Calculated properties

ZnNiFeGaO₅ (P3m1) / r²SCAN+U / bulk modulus B0 177 GPa
PbGa2O4 (Ama2) / DFT-r2SCAN / 11 component of the elastic stiffness tensor in Voigt notation 113 GPa / 12 component of the elastic stiffness tensor in Voigt notation 41.7 GPa / 13 component of the elastic stiffness tensor in Voigt notation 37.6 GPa / 22 component of the elastic stiffness tensor in Voigt notation 105 GPa / 23 component of the elastic stiffness tensor in Voigt notation 43.6 GPa / 33 component of the elastic stiffness tensor in Voigt notation 142 GPa
C₈H₈Br₂CdN₂S₂ (P1̄) / r²SCAN+rVV10 / 44 component of the elastic stiffness tensor in Voigt notation 13.6 GPa / 55 component of the elastic stiffness tensor in Voigt notation 4.3 GPa / 66 component of the elastic stiffness tensor in Voigt notation 4.1 GPa / 14 component of the elastic stiffness tensor in Voigt notation 1.3 GPa / 15 component of the elastic stiffness tensor in Voigt notation 2.3 GPa / 16 component of the elastic stiffness tensor in Voigt notation 0.5 GPa
RbCrUO6(NO3) (P21/c) / DFT-r2SCAN / shear modulus of elasticity 8.5 GPa / elastic modulus 22.5 GPa / negative ratio of transverse to axial strain 0.32 / crystal density 3.98 g/cm3 / bulk modulus −V(∂P/∂V) 19.9 GPa / universal anisotropy index (5G_V/GR + KV/KR − 6) 2.1
Bi3BS6 (Cmc21) / DFT-r2SCAN / bulk modulus B0 54 GPa
In₂GeS (Pmn2₁), at 6 GPa / DFT (LDA) / V/N 20 Å3/atom
CaCuBr₆ (R3̄) / GAM (remark: doubtful: it includes the strain energy of another functional's geometry) / heat of formation -0.6 eV/atom
YSI (Pmmn), nanosheet, 2 layers / rVV10 (remark: doubtful) / harmonic mean of the directional hole effective masses 0.433 mₑ
LuMoO₄I (C2/m) / DFT-HSE06 / heat of formation -2.3 eV/atom
monoclinic ZrO2 (P21/c), Al on Zr's site next to Ca on Zr's site / DFT-r2SCAN (remark: the host may rearrange around Al_Zr–Ca_Zr(0); the host may rearrange around Ca_Zr(0)) / association energy (positive = bound) for Al_Zr⁰ + Ca_Zr⁰ -> (Al_Zr–Ca_Zr)⁰ 1.08 eV
Sc₂AgGa (Fm3̄m), neutral Sc_Ga, 32-atom cell, from the pure elements / DFT-r2SCAN / formation energy E_f 2.9 eV
amorphous Zr59Nb11Te30 oxide / DFT-r2SCAN (remark: a learned potential made the glass) / ε(0) 17.272
(101) Rh₄NiIn₅ surface (P4/mmm), 9.2 Å film / DFT-HSE06 (remark: doubtful: it includes the strain energy of another functional's geometry) / surface energy 1.8 J/m²
ordered Mg₀.₅Hg₀.₅Se (Cm) / r²SCAN+rVV10 / maximum phonon wavenumber 304 1/cm / maximum longitudinal phonon frequency at the Gamma point 304 1/cm / average phonon frequency ⟨ω⟩ 140 1/cm / Debye temp. (from avg. phonon frequency) 268 K / largest gap in the vibrational density of states (VDOS) 0 1/cm / zero-point vibrational energy 26.0 meV atom⁻¹
ordered Mg₀.₇₅Hg₀.₂₅Se (P4̄3m) / DFT-PBEsol / V/N 27 Å3/atom
Y₇Ir₂Se₂ (Imm2) / DFT-r2SCAN / 44 component of the elastic stiffness tensor in Voigt notation 28.9 GPa / 55 component of the elastic stiffness tensor in Voigt notation 45.0 GPa / 66 component of the elastic stiffness tensor in Voigt notation 45.6 GPa
Sc₃Zr₃RuTe₂ (P6̄2m) / DFT-r2SCAN / energy width ΔE of the hyperbolic window 0.00 eV / average imaginary part of the interband relative permittivity (800–2500 nm) 38
ThTe₃ (thorium tritelluride) (P2₁/m), at 300 K / r²SCAN+rVV10 / cutoff frequency for 50% of the phonon heat transport in 100 nm grains 35 1/cm / cutoff frequency for 90% of the phonon heat transport in 100 nm grains 90 1/cm
Bi₂CrAlO₆ (R3) / DFT-PBEsol / lowest q = 0 optical phonon frequency ν_opt (minus sign if imaginary) 83.29 1/cm
half-Heusler ScAuPb / DFT-r2SCAN / shear modulus of elasticity 40 GPa / elastic modulus 104 GPa
Cu₂CdSnS₂Se₂ (Fmm2) / MS1 (remark: doubtful: it includes the strain energy of another functional's geometry) / heat of formation -0.3 eV/atom
La6Bi2AsTe3 (C2/m) / r²SCAN+rVV10 / La–As nearest-neighbor distance 3.05 Å / La–Bi nearest-neighbor distance 3.23 Å / La–Te nearest-neighbor distance 3.23 Å
Ni9InSn2 (P4/mmm) / DFT-r2SCAN / magnetic polarization J 0.10 T / electron spin polarisation at εF -70 %
BaAlH₅ (Pna2₁) / r²SCAN shifted to the HSE06 gap / refractive index n (λ → ∞) 2.03 / high-frequency dielectric constant 4.14 / 589 nm refractive index 2.11 / long-wavelength birefringence 0.010 / birefringence Δn at 589 nm 0.008 / Abbe number Vd 19
V₂RuGe (P2₁/m) / DFT-r2SCAN / CIELAB lightness L* 81 / a* value 0.00 / b* 0.00 / metric chroma C*ab 0.00
Ti₂SbS₆ (C2/m) / r²SCAN+rVV10 / interband part of Im ε(ω) at a photon energy of 3 eV 4.3 / interband part of Im ε(ω) at a photon energy of 5 eV 10
BaIn2P2 (P21/m), at 300 K / r²SCAN+rVV10 / cutoff frequency for 50% of the phonon heat transport in 100 nm grains 57 1/cm / cutoff frequency for 90% of the phonon heat transport in 100 nm grains 108 1/cm
Ni2PtAl (I-4m2) / DFT-r2SCAN / heat of formation -0.5 eV/atom
La₃Si₂O₈F (C2/c), at 300 K / DFT-r2SCAN / 100 × F_cubic/F_harmonic at classical thermal displacements 14 / percent of heat-carrying phonon scattering due to four-phonon processes 9 / percentage contribution of tunneling to thermal conductivity 19
Mg₆InSn (P4/mmm) / HSE03 (remark: without LO-TO splitting) / highest Γ-point phonon frequency 238 1/cm
trigonal SrMg₂Sb₂ (101̄1)/cubic La₂Zr₂O₇ (110) interface / r²SCAN+rVV10 with HSE06 band edges / band offset VBM(SrMg₂Sb₂) − VBM(La₂Zr₂O₇) 3.72 eV / band offset CBM(SrMg₂Sb₂) − CBM(La₂Zr₂O₇) -0.533 eV
In₃S₄ (C2/m) / DFT-PBEsol / V/N 23 Å3/atom [experimental value: In3S4 (Fd-3m): volume 22.02 Å³/atom (diffraction)]